AuAg2Sn (space group P-3m1) by PET-MAD-S 1.6 (machine-learned potential) → lowest q = 0 optical phonon frequency ν$_{opt}$ (minus sign if imaginary) 39.43 cm⁻¹
OsSi (space group P213), on the lattice of CoSi by DFT-PBEsol → lowest q = 0 optical phonon frequency ν$_{opt}$ (minus sign if imaginary) 170.6 cm⁻¹
wurtzite ZnS (space group P63mc) by DFT-PBEsol → lowest q = 0 optical phonon frequency ν$_{opt}$ (minus sign if imaginary) 68.96 cm⁻¹, direction-averaged lattice contribution to the thermal conductivity at 300 K 43.11 W/mK, κ$_L$ (⊥ c, 300 K) 43.18 W/mK [observed: ZnS (cubic, F-43m): thermal conductivity 0.27 W/(cm K) (300 K); ZnS (wurtzite, P63mc): thermal conductivity 27 W/(m K) (in the basal plane)]
ZnSnSb2 (space group I-42d), at 2 GPa by MACE-MPA-0 (machine-learned potential) → lowest q = 0 optical phonon frequency ν$_{opt}$ (minus sign if imaginary) 38.32 cm⁻¹
LiBaAs (space group #187) by DFT-PBEsol → lowest q = 0 optical phonon frequency ν$_{opt}$ (minus sign if imaginary) 77.96 cm⁻¹, direction-averaged lattice contribution to the thermal conductivity at 300 K 3.274 W/mK, κ$_L$ (⊥ c, 300 K) 3.158 W/mK, c-axis component of the lattice thermal conductivity tensor at 300 K 3.506 W/mK, lattice thermal conductivity (κ$_{xx}$ + κ$_{yy}$ + κ$_{zz}$)/3 at 300 K with one isotope per element 3.297 W/mK
Lu (space group #194) by DFT-PBEsol → lowest q = 0 optical phonon frequency ν$_{opt}$ (minus sign if imaginary) 71.93 cm⁻¹, phonon contribution to the basal-plane electrical resistivity at 300 K 53.49 μΩ-cm, phonon-limited resistivity along the c axis at 300 K 24.73 μΩ-cm, electron-phonon coupling strength λ 0.575, 300 K electron mean free path 2.678 nm [observed: resistivity 76.6 μΩ cm (in the basal plane, 295 K, handbook value), resistivity 34.7 μΩ cm (along c, 295 K, handbook value), electron–phonon coupling constant 0.31]
wurtzite CdS, biaxial ε$_∥$ = +0.5%, (0001) plane by DFT-PBEsol → lowest q = 0 optical phonon frequency ν$_{opt}$ (minus sign if imaginary) 44.89 cm⁻¹, direction-averaged lattice contribution to the thermal conductivity at 300 K 14.24 W/mK, κ$_L$ (⊥ c, 300 K) 14.18 W/mK, c-axis component of the lattice thermal conductivity tensor at 300 K 14.36 W/mK, lattice thermal conductivity (κ$_{xx}$ + κ$_{yy}$ + κ$_{zz}$)/3 at 300 K with one isotope per element 14.98 W/mK [observed: unstrained CdS (P63mc): thermal conductivity 20 W/(m K) (300 K, approximate); unstrained CdS (greenockite, P63mc): thermal conductivity 14 W/(m K) (in the basal plane); unstrained CdS (wurtzite, P63mc): thermal conductivity 0.2 W/(cm K) (along c)]
TiAgIn2 (space group P3m1) by DFT-PBEsol → lowest q = 0 optical phonon frequency ν$_{opt}$ (minus sign if imaginary) 25.70 cm⁻¹
Mg$_3$S$_2$ (space group #155) by SevenNet-l3i5 (machine-learned potential) → lowest q = 0 optical phonon frequency ν$_{opt}$ (minus sign if imaginary) -64.14 cm⁻¹
CaGeN$_2$ (space group #166) by PET-OMat-S (machine-learned potential) → lowest q = 0 optical phonon frequency ν$_{opt}$ (minus sign if imaginary) 95.38 cm⁻¹
rhombohedral KNbO$_3$, pressure: 6 GPa by DFT-r2SCAN → lowest q = 0 optical phonon frequency ν$_{opt}$ (minus sign if imaginary) 173.1 cm⁻¹, direction-averaged optical dielectric constant 5.144, n$_∞$ (orientational average) 2.268, signed birefringence (n$_ε$ − n$_ω$) -0.064 [observed: KNbO3 (Amm2) at ambient pressure: electronic permittivity 4.5 (single crystal, at 1060 nm, square of refractive index at 1.06 um), refractive index 2.3; KNbO3 (orthorhombic, Amm2) at ambient pressure: size of the birefringence 0.1789 (single crystal, at 532 nm)]
hcp Hf (space group #194) by PET-OMat-S (machine-learned potential) → lowest q = 0 optical phonon frequency ν$_{opt}$ (minus sign if imaginary) 73.25 cm⁻¹
ordered Hf$_{0.75}$Zr$_{0.25}$N (space group #187) by DFT-PBEsol → lowest q = 0 optical phonon frequency ν$_{opt}$ (minus sign if imaginary) 93.46 cm⁻¹, phonon contribution to the basal-plane electrical resistivity at 300 K 26.68 μΩ-cm, phonon-limited resistivity along the c axis at 300 K 7.366 μΩ-cm, electron-phonon coupling strength λ 0.357, 300 K electron mean free path 9.542 nm
SiGe (space group I-4m2) by GFN1-xTB (tight binding) → lowest q = 0 optical phonon frequency ν$_{opt}$ (minus sign if imaginary) 72.60 cm⁻¹
ordered Sn$_{0.5}$Ge$_{0.25}$Si$_{0.25}$ (space group #115) by GFN1-xTB (tight binding) → lowest q = 0 optical phonon frequency ν$_{opt}$ (minus sign if imaginary) 19.29 cm⁻¹
BeZnS$_2$ (space group #115), uniaxially strained by -2.4% along [100] by DFT-PBEsol → lowest q = 0 optical phonon frequency ν$_{opt}$ (minus sign if imaginary) 139.7 cm⁻¹, direction-averaged lattice contribution to the thermal conductivity at 300 K 31.21 W/mK, κ$_L$ (⊥ c, 300 K) 34.50 W/mK, c-axis component of the lattice thermal conductivity tensor at 300 K 24.62 W/mK, lattice thermal conductivity (κ$_{xx}$ + κ$_{yy}$ + κ$_{zz}$)/3 at 300 K with one isotope per element 34.82 W/mK
TaNbMoC2 (space group R3m) by DFT-r2SCAN → lowest q = 0 optical phonon frequency ν$_{opt}$ (minus sign if imaginary) 105.5 cm⁻¹
Ge2Si (space group I41/amd), +1% biaxial strain in the (001) plane by DFT-PBEsol → lowest q = 0 optical phonon frequency ν$_{opt}$ (minus sign if imaginary) 81.33 cm⁻¹, direction-averaged lattice contribution to the thermal conductivity at 300 K 48.46 W/mK, κ$_L$ (⊥ c, 300 K) 55.01 W/mK, lattice thermal conductivity (κ$_{xx}$ + κ$_{yy}$ + κ$_{zz}$)/3 at 300 K with one isotope per element 58.04 W/mK
B1 ZrC, ε$_{biax}$ = +3% in the (001) plane, all other strains zero by DFT-r2SCAN → lowest q = 0 optical phonon frequency ν$_{opt}$ (minus sign if imaginary) 319.4 cm⁻¹, phonon contribution to the basal-plane electrical resistivity at 300 K 26.37 μΩ-cm, phonon-limited resistivity along the c axis at 300 K 23.54 μΩ-cm, electron-phonon coupling strength λ 0.252, 300 K electron mean free path 14.88 nm [observed: unstrained ZrC (cubic (A1), Fm-3m): resistivity 42 μΩ cm; unstrained ZrC (fcc, Fm-3m): resistivity 63 μΩ cm (pyrolytic deposit)]
TiTaRuAl (space group #99) by DFT-PBEsol → lowest q = 0 optical phonon frequency ν$_{opt}$ (minus sign if imaginary) 126.5 cm⁻¹
ordered InP$_{0.625}$As$_{0.375}$ (space group #6) by SevenNet-l3i5 (machine-learned potential) → lowest q = 0 optical phonon frequency ν$_{opt}$ (minus sign if imaginary) 43.41 cm⁻¹
Ba$_2$InNbO$_6$ (space group #225) by DFT-PBEsol → lowest q = 0 optical phonon frequency ν$_{opt}$ (minus sign if imaginary) -38.69 cm⁻¹
Al$_2$NbRu$_3$ (space group #123) by DFT-PBEsol → lowest q = 0 optical phonon frequency ν$_{opt}$ (minus sign if imaginary) 99.03 cm⁻¹, phonon contribution to the basal-plane electrical resistivity at 300 K 9.781 μΩ-cm, phonon-limited resistivity along the c axis at 300 K 10.10 μΩ-cm, electron-phonon coupling strength λ 0.218, 300 K electron mean free path 14.51 nm
NiTi$_2$ (space group #164) by DFT-PBEsol → lowest q = 0 optical phonon frequency ν$_{opt}$ (minus sign if imaginary) 105.6 cm⁻¹
zincblende AlP, biaxial ε$_∥$ = -0.8%, (110) plane by WC → lowest q = 0 optical phonon frequency ν$_{opt}$ (minus sign if imaginary) 439.1 cm⁻¹
L12 ScPt$_3$ (space group #221) by DFT (LDA) → lowest q = 0 optical phonon frequency ν$_{opt}$ (minus sign if imaginary) 128.3 cm⁻¹
CuMgPdSn (space group F-43m) by optB88-vdW → lowest q = 0 optical phonon frequency ν$_{opt}$ (minus sign if imaginary) 78.51 cm⁻¹
hexagonal ZnTe (space group #186) by DFT-PBEsol → lowest q = 0 optical phonon frequency ν$_{opt}$ (minus sign if imaginary) 44.23 cm⁻¹, direction-averaged lattice contribution to the thermal conductivity at 300 K 17.01 W/mK, κ$_L$ (⊥ c, 300 K) 16.85 W/mK, c-axis component of the lattice thermal conductivity tensor at 300 K 17.31 W/mK, lattice thermal conductivity (κ$_{xx}$ + κ$_{yy}$ + κ$_{zz}$)/3 at 300 K with one isotope per element 17.64 W/mK [observed: ZnTe (F-43m): thermal conductivity 0.18 W/(cm K), or 18 W/(m K) (300 K, lattice part), thermal conductivity 18 W/(m K) (300 K)]
YInN$_2$ (space group #115) by DFT-PBE → lowest q = 0 optical phonon frequency ν$_{opt}$ (minus sign if imaginary) 130.8 cm⁻¹
ordered Mg$_{0.5}$Zn$_{0.5}$Se (space group #156), biaxial ε$_∥$ = +2%, (0001) plane by DFT-PBEsol → lowest q = 0 optical phonon frequency ν$_{opt}$ (minus sign if imaginary) 50.22 cm⁻¹, direction-averaged lattice contribution to the thermal conductivity at 300 K 9.421 W/mK, κ$_L$ (⊥ c, 300 K) 9.975 W/mK, c-axis component of the lattice thermal conductivity tensor at 300 K 8.315 W/mK, lattice thermal conductivity (κ$_{xx}$ + κ$_{yy}$ + κ$_{zz}$)/3 at 300 K with one isotope per element 9.915 W/mK
Ti$_2$RuMo (space group #123) by DFT (LDA) → lowest q = 0 optical phonon frequency ν$_{opt}$ (minus sign if imaginary) 146.3 cm⁻¹
ordered In$_{0.5}$Al$_{0.5}$P (space group #156), in the unit cell of GaAlP$_2$ by PET-MAD-S 1.6+D3(BJ) (machine-learned potential) → lowest q = 0 optical phonon frequency ν$_{opt}$ (minus sign if imaginary) 57.06 cm⁻¹